γ-TiAl (P4/mmm): theory against experiment

Formation energy: experiment: -72.7 kJ/mol, or -0.377 eV per atom (formation enthalpy) | calculated: DFT-PBEsol -0.413 eV/atom; DFT-r2SCAN -0.445 eV/atom; r2SCAN+rVV10 -0.443 eV/atom; DFT-HSE06 -0.458 eV/atom; PBE+D3 -0.41 eV/atom; RPBE -0.399 eV/atom; DFT (LDA) -0.449 eV/atom; DFT-PBE -0.409 eV/atom; RPA@r2SCAN -0.412 eV/atom; HSE06+D3 -0.489 eV/atom; PET-OMAD-S (machine-learned potential) -0.407 eV/atom; rVV10 -0.404 eV/atom; vdW-DF-cx -0.405 eV/atom; HSEsol -0.478 eV/atom